Simulation summary

V5W4Mn (P4/mmm)
functional: r2SCAN meta-GGA
calculated band-gap energy (incl. SOC): 0.00 eV

Li₃O₄Rh (No. 65)
functional: SevenNet-l3i5 (machine-learned potential)
remark: not the ground state
lowest optical phonon frequency at Γ (imaginary shown as negative): 161.6 cm-1

AlMnSn (No. 62)
functional: SCAN
remark: doubtful: it includes the strain energy of another functional's geometry
heat of formation: 0.14 eV atom⁻¹

NiRhW (No. 44)
functional: r2SCAN meta-GGA
absorptive part of the interband relative permittivity at 0.5 eV: 34
absorptive part of the interband relative permittivity at 0.75 eV: 39
absorptive part of the interband relative permittivity at 1 eV: 40
absorptive part of the interband relative permittivity at 1.25 eV: 35
absorptive part of the interband relative permittivity at 1.5 eV: 31
absorptive part of the interband relative permittivity at 2 eV: 39

ordered Mg₀.₂₅Zn₀.₇₅O (No. 8)
functional: r²SCAN with HSE06 band edges
Fermi-level limit for hole doping measured upward from the top of the valence band: 0.24 eV
depth of the n-type pinning level below EC: -1.55 eV

BrCs₃I (No. 11)
functional: r²SCAN+rVV10
n(Cs 5p) per atom summed over filled states: 6.0
band center ε_5p − EF of occupied Cs states: -11.08 eV
n(I 5p) per atom summed over filled states: 5.8
band center ε_5p − EF of occupied I states: -4.43 eV
n(Br 4p) per atom summed over filled states: 5.8
band center ε_4p − EF of occupied Br states: -4.96 eV

wurtzite-derived N₃PZn₂
functional: HSE06 hybrid DFT
calculated widest gap in the density of states around EF: 4.147 eV
calculated ε(lowest unoccupied) − ε(highest occupied): 4.147 eV
expt.: band gap = 3.8 eV (powder, 295 K, diffuse reflectance)

O₇P₂V (No. 4)
functional: r²SCAN+U
bulk modulus K: 71 GPa